DFT results

[a hybrid's calculation of manganese's light (HSE06 ΔSCF on r2SCAN+U's structure, scaled to measurement)] F₆MgZr (#148): Eem(Mn²⁺) = 2.17 eV